Benchmark for MgCu2-type PuNi2

Lattice constant a: calculated: DFT-PBEsol 6.975 Å | lab: 7.141 Å (MgCu2 type); 7.15 Å (MgCu2 type); 7.16 Å (Cu2Mg type, X-ray diffraction); 7.14 Å (Cu2Mg type, in Pu-Ni-C alloys, little carbon solubility, X-ray powder diffraction)
Volume: calculated: DFT (LDA) 13.7 Å³/atom; rMS-RPBEl 14.29 Å³/atom; HSEsol 14.66 Å³/atom; DFT-r2SCAN 14.85 Å³/atom; optPBE-vdW 15.23 Å³/atom; MACE-MPA-0 (machine-learned potential) 15.12 Å³/atom; DFT-PBEsol 14.14 Å³/atom | lab: 15.29 Å³/atom (diffraction)
Density: calculated: DFT-PBEsol 14.08 g/cm³ | lab: 13.1 g/cm³ (Cu2Mg type, X-ray)